Table 6. First ionization energy of some elements
Element	IE (kJ/mol)
hafnium	659
antimony	831